According to r²SCAN, CeIr₃Si₂ (space group P6/mmm, no. 191) has a Bader partial charge averaged over Ce sites of 1.70 e, a Bader partial charge averaged over Ir sites of -1.25 e and a Bader partial charge averaged over Si sites of 1.03 e.

At the r²SCAN level, Cu₁₃Al₂SnS₁₆(101) surface (space group I4̄2m, no. 121) shows a specific surface energy of 0.6 J/m2.

At the GGA-PBEsol level, BaCa (space group Pmmn) (on the lattice of BaSr) (remark: doubtful) shows an electrical resistivity at 300 K of 76 μΩ cm.

At the r2SCAN+D4 level, Au₂N₂C₂SO (space group Pm, no. 6) (biaxially strained by +3% in the (001) plane, cell otherwise fixed) shows a theoretical minimum direct band gap of 2.485 eV.

According to r²SCAN, Fe₉Ga (space group P4/mmm, no. 123) has a net magnetic moment μ of 2.4 Bohr magnetons per atom.

At the r2SCAN+rVV10 level, HfSe3 (space group Cmcm) shows an in-plane conduction-band effective mass of 0.25 m_0, an electron density-of-states effective mass of 1.2 m_0, a conduction-band effective DOS at 300 K of 3.5e+19 cm⁻³, an E_CB2 − E_CB1 of 0.24 eV, a hole eff. mass of 0.62 m_0 and an intralayer hole effective mass of 0.47 m_0. In the lab, HfSe3 (P21/m) shows a hole mass of 1.17 m_e (along a, nano-ARPES).

According to r2SCAN+rVV10, Pd4InSb12 (space group Im-3) has an EF-referenced center of mass of the occupied Sb 5s partial DOS of -9.52 eV, a Sb 5p electron count per atom (filled states) of 3.2 and an EF-referenced center of mass of the occupied Sb 5p partial DOS of -3.53 eV.

At the r²SCAN level, AuSiP (space group R3m, no. 160) shows a first-order pressure coefficient of the electronic gap of -1.9 meV/GPa, a theoretical volumetric deformation potential of the energy gap of 0.15 eV, a theoretical direct-gap volume deformation potential aV of 3.40 eV and a bulk modulus of 77.9 GPa.

At the TM level, Pb₄SnSe₃Te₂ (space group R3m, no. 160) shows a theoretical Eg of 0.4 eV.

At the r2SCAN+U level, RbMgUBr₆ (space group P3̄1c, no. 163) shows an E_hull of 33 meV per atom and a crystal density of 3.97 g/cm³.

According to r2SCAN+U, Cs₂Cu₂PuO₆ (space group C2/m, no. 12) has a transport spin polarization of 100 %.

At the r2SCAN+rVV10 with HSE06 band edges level, rhombohedral NaErS₂(0001) covered by thortveitite-type In₂Si₂O₇(110) (remark: 4f levels left out) shows a VBO (In₂Si₂O₇ − NaErS₂) of -2.05 eV and a CBO (In₂Si₂O₇ − NaErS₂) of -0.414 eV.

At the r2SCAN + SOC level, BaSrLaNbO₆ (space group P222, no. 16) shows a spin splitting ΔEVB of 2 meV and a spin splitting of the conduction band of 0.00 meV.

At the GGA-PBEsol level, CuBr2 (space group Pa-3) (remark: doubtful) shows a net magnetic moment μ of 0.1 Bohr magnetons per atom.

According to r²SCAN, Ca₆FeN₅ (space group Pbcm, no. 57) has a net magnetic moment μ of 0.0 Bohr magnetons per atom.

At the r2SCAN with HSE06 band edges level, a H interstitial in Sr₃SbBO₃ (space group P6₃/mmc, no. 194) (defect formation energy minimized over growth conditions) shows a defect formation energy ΔHD,q (q = +1, EF = EV) of 0.43 eV, a defect formation energy ΔHD,q (q = 0, EF = EV) of 1.63 eV and a defect formation energy ΔHD,q (q = -1, EF = EV) of 3.08 eV.